Calculations on rhombohedral Ni3TlPbS2 (nickel thallium lead sulfide) [R-3m] with derived from a Pourbaix diagram (r2SCAN, with tabulated energies of ions and oxides) yield a maximum Pourbaix decomposition energy per Ni atom at pH 14 from −0.2 to 0.2 V of 0.23 eV.